DFT results

r2SCAN meta-GGA gives Ge2TcO6 in P-31m, no. 162 a largest atomic moment of 1.76 μB, a magnetisation of 0.00 T and a lead of parallel spins over the best other order of -20 meV per magnetic atom.

r2SCAN meta-GGA predicts that Mg4Ru3Pt9 in Pm-3m, no. 221 has a largest atomic moment of 0.86 μB, a magnetisation of 0.00 T, a size of the spin polarisation at Fermi level of 0.00 % and a lead of parallel spins over the best other order of -11 meV per magnetic atom.

Experiment gives Cu2MnIn (Fm-3m) a saturation magnetisation of 0.77 T (0 K). r2SCAN meta-GGA gives L21 Cu2MnIn a largest atomic moment of 3.98 μB, a magnetisation of 0.80 T, a size of the spin polarisation at Fermi level of 23 % and a lead of parallel spins over the best other order of 54 meV per magnetic atom.

r2SCAN meta-GGA gives Ca5MgFe4(CO2)2(CO3)12 in P-1, no. 2 a largest atomic moment of 3.85 μB, a magnetisation of 0.00 T and a lead of parallel spins over the best other order of -24 meV per magnetic atom.

r²SCAN+U gives Sr6MgFe2WO14 in C2, no. 5 (remark: the magnetic order is undecided) a largest atomic moment of 3.70 μB, a magnetisation of 0.30 T and a lead of parallel spins over the best other order of 0.0 meV per magnetic atom.

GGA-PBEsol gives NaFe4N4 in I4/m, no. 87 a largest atomic moment of 1.14 μB, a magnetisation of 0.00 T, a size of the spin polarisation at Fermi level of 0.00 % and a lead of parallel spins over the best other order of -26 meV per magnetic atom.

Experimentally, ZrMn6Ge6 (P6/mmm) has an ordered moment of 2.15 μB (for Mn, 2 K, neutron powder diffraction). r2SCAN meta-GGA predicts that ZrMn6Ge6 in P6/mmm, no. 191 has a largest atomic moment of 2.44 μB, a magnetisation of 0.00 T, a size of the spin polarisation at Fermi level of 0.00 % and a lead of parallel spins over the best other order of -11 meV per magnetic atom.

r2SCAN meta-GGA gives Zr4C3 in R-3m a largest atomic moment of 0.09 μB, a magnetisation of 0.00 T, a size of the spin polarisation at Fermi level of 0.00 % and a lead of parallel spins over the best other order of -10 meV per magnetic atom.

r2SCAN meta-GGA gives Fe3Co4Al in P4/mmm, no. 123 a largest atomic moment of 3.07 μB, a magnetisation of 1.90 T, a size of the spin polarisation at Fermi level of 74 % and a lead of parallel spins over the best other order of 250 meV per magnetic atom.

r2SCAN meta-GGA predicts that FeZn2 in Cmcm, no. 63 has a largest atomic moment of 2.73 μB, a magnetisation of 0.76 T, a size of the spin polarisation at Fermi level of 10 % and a lead of parallel spins over the best other order of 13 meV per magnetic atom.

r2SCAN meta-GGA predicts that Fe2Ir in Cmcm, no. 63 has a largest atomic moment of 3.21 μB, a magnetisation of 2.09 T, a size of the spin polarisation at Fermi level of 31 % and a lead of parallel spins over the best other order of 76 meV per magnetic atom.

r2SCAN meta-GGA predicts that W2CoNi4 in C2/m has a largest atomic moment of 1.37 μB, a magnetisation of 0.00 T, a size of the spin polarisation at Fermi level of 0.00 % and a lead of parallel spins over the best other order of -21 meV per magnetic atom.